{"formula": "CsK2SbI6", "sg": "R3", "xc": "r²SCAN+rVV10", "cell volume per atom [Å3/atom]": 49}
{"formula": "HfSb", "sg": "P213", "case": "neutral Sb vacancy, Sb-rich", "xc": "r2SCAN", "unrelaxed defect formation energy [eV]": 3.18}
{"formula": "double perovskite LiSr₂ReO₆", "sg": "I4/m", "case": "conduction electrons", "xc": "r²SCAN with spin–orbit coupling", "maximum S²σ/τ at 300 K [×10¹⁰ W/(m K² s)]": 13, "maximum S²σ/τ at 600 K [×10¹⁰ W/(m K² s)]": 33, "maximum S²σ/τ at 900 K [×10¹⁰ W/(m K² s)]": 41}
{"formula": "C₁₂H₈Br₂O", "sg": "Ccc2", "xc": "r²SCAN with spin–orbit coupling", "spin splitting of the valence band [meV]": 0.00, "conduction-band spin splitting [meV]": 0.00}
{"formula": "Ti₂TaVGe₂", "sg": "P4̄m2", "xc": "r2SCAN", "ΔHf [eV per atom]": -0.6}
{"formula": "Cs₃KAu₂As₂", "sg": "Pm", "xc": "r²SCAN+rVV10", "calculated band-gap energy [eV]": 1.0}
{"formula": "EuIBr", "sg": "Pnma", "xc": "r²SCAN+rVV10", "magnetic moment at the Eu site [μB]": 6.92, "magnetic moment at the I site [μB]": -0.03}
{"formula": "RhAsP", "sg": "P2₁/c", "case": "evaluated at temperature T = 300 K", "xc": "r2SCAN", "median mean free path of heat-carrying phonons [nm]": 140, "thermal-conductivity-weighted median phonon group velocity [km s⁻¹]": 3.3, "κ-weighted median phonon relaxation time [ps]": 36}
{"formula": "NbMoPt₁₄", "sg": "P4/mmm", "xc": "r2SCAN", "resistivity × MFP, worst axis [×10⁻¹⁶ Ω m²]": 19.8}
{"formula": "β-zirconium monosilicide", "sg": "Cmcm", "measured": "volume = 17.49 Å³/atom (diffraction)", "xc": "HISS", "cell volume per atom [Å3/atom]": 17}
{"formula": "(100)-oriented monoclinic erbium oxyhydroxide surface", "case": "outermost layer H, subsurface 2 O", "xc": "r2SCAN", "surface energy γ [J m⁻²]": 0.8}
{"formula": "La₃RhSb", "sg": "Pnma", "xc": "r²SCAN+rVV10", "mean Bader atomic volume of lanthanum [Å3]": 25.6, "mean Bader atomic volume of rhodium [Å3]": 31.7, "mean Bader atomic volume of antimony [Å3]": 42.1}
{"formula": "SnAs2O4", "sg": "P21/c", "case": "at 300 K", "xc": "r2SCAN", "lattice thermal conductivity κL in the a direction [W m⁻¹ K⁻¹]": 1.1, "κph ∥ b [W m⁻¹ K⁻¹]": 0.96, "phonon thermal conductivity parallel to c [W m⁻¹ K⁻¹]": 0.94}
{"formula": "InGa₃P₃As", "sg": "P3m1", "xc": "PET-MAD-S 1.6 (machine-learned potential)", "lowest optical phonon frequency at Γ (imaginary shown as negative) [1/cm]": 51.92}
{"formula": "NaAg₃SnTe₄", "sg": "P4̄3m", "xc": "r2SCAN", "mass density [g cm⁻³]": 5.184, "mean nearest-neighbour distance [Å]": 2.845, "lattice parameter a [Å]": 6.787, "mean bond length between the Sn site and its 4 nearest neighbours [Å]": 2.768}
{"formula": "AlGaSnI₆", "sg": "R3", "case": "under uniaxial strain of -0.5% in the [11̄00] direction", "xc": "PET-OMat-S+D3(BJ) (machine-learned potential)", "cell volume per atom [Å3/atom]": 40}
{"formula": "anti-K2NiF4-type Ca₄Sb₂O", "xc": "derived from r²SCAN+rVV10, and from the RPA on the lowest face (on RPBE's orbitals, with r²SCAN+rVV10's relaxation)", "RPA Griffith toughness [MPa √m]": 0.317}
{"formula": "Ti₂Ta₃WC₃", "sg": "P3m1", "xc": "PET-OMAD-S (machine-learned potential)", "Voigt–Reuss–Hill shear modulus [GPa]": 100.6, "Young's modulus (Voigt–Reuss–Hill average) [GPa]": 260.0, "elastic tensor component C11 [GPa]": 406.9, "elastic tensor component C12 [GPa]": 104.8, "elastic tensor component C13 [GPa]": 120.2, "elastic tensor component C33 [GPa]": 374.5}
{"formula": "B₅H₉ (pentaborane(9))", "sg": "I4mm", "measured": "density = 0.76 g/cm³ (tetragonal, single crystal)", "xc": "r²SCAN+rVV10", "E_hull [meV/atom]": 33, "E_coh per atom [eV per atom]": 3.80, "mass density [g cm⁻³]": 0.82}
{"formula": "YRh5 on c-BN(001)", "xc": "r²SCAN with HSE06 band edges", "remark": "this method failed its lab check", "barrier height ΦBn [eV]": 3.90, "barrier height ΦBp [eV]": 1.88}
{"formula": "CGeSi₆", "sg": "Cm", "xc": "r2SCAN", "mean bond length between the C site and its 4 nearest neighbours [Å]": 2.020}
{"formula": "SnPtS2Se2", "sg": "P-3m1", "case": "-2% biaxial strain in the (0001) plane", "xc": "rVV10", "lowest optical phonon frequency at Γ (imaginary shown as negative) [1/cm]": 27.61}
{"formula": "ZnHfN₂", "sg": "P3m1", "xc": "derived from AMSET without the carriers' screening of phonons (r²SCAN's bands fitted to HSE06's, with spin-orbit coupling), and from the phonons' Boltzmann equation (r²SCAN)", "p-type zT_max at 600 K with κ_lat extrapolated from 300 K": 0.106}
{"formula": "(100)-oriented PuSn₃ surface", "sg": "Pm3̄m", "case": "outermost layer 2 Sn, subsurface PuSn", "xc": "r2SCAN", "workfunction [eV]": 4.5}
{"formula": "RbLiNbCl6", "sg": "P-31c", "xc": "HSE06", "calculated band-gap energy [eV]": 1.7}
{"formula": "Ba₂Cu₃AgO₄", "sg": "C2/m", "case": "under uniaxial strain of -2% in the [010] direction", "xc": "DD-RSH-CAM+SOC", "calculated band-gap energy [eV]": 3.7}
{"formula": "KBi₂CuS₄", "sg": "Cmc2₁", "xc": "r²SCAN with spin–orbit coupling", "spin splitting of the valence band [meV]": 1, "valence-band spin-splitting constant [eV Å]": 0.09, "conduction-band spin splitting [meV]": 100, "linear spin-splitting coefficient of the conduction band [eV Å]": 1.2}
{"formula": "RhIrS₃", "sg": "R3̄", "case": "temperature: 300, grain: 20", "xc": "r²SCAN+rVV10", "lattice thermal conductivity along the c axis at 300 K (BTE, r2SCAN) [W m⁻¹ K⁻¹]": 24.67}
{"formula": "(101)-oriented ordered NiGa₀.₈Al₀.₂ surface", "sg": "P4/mmm", "case": "8.5 Å thick film", "xc": "LDA", "remark": "doubtful: it includes the strain energy of another functional's geometry", "surface energy γ [J m⁻²]": 2.4}
{"formula": "RbBr₆Cl", "sg": "P1", "xc": "r²SCAN+rVV10", "average electron effective mass [mₑ]": 13.00}
{"formula": "CaPt₂AlSi", "sg": "I4̄m2", "xc": "r2SCAN", "ε2 at 0.5 eV excluding the intraband (Drude) term": 72, "ε2 at 0.75 eV excluding the intraband (Drude) term": 50, "ε2 at 1 eV excluding the intraband (Drude) term": 21, "ε2 at 1.25 eV excluding the intraband (Drude) term": 27, "ε2 at 1.5 eV excluding the intraband (Drude) term": 30, "ε2 at 2 eV excluding the intraband (Drude) term": 13}
{"formula": "Mg(OH)F (magnesium hydroxyfluoride)", "sg": "P3̄m1", "xc": "r²SCAN+rVV10", "total magnetic moment per atom [μB per atom]": 0.0}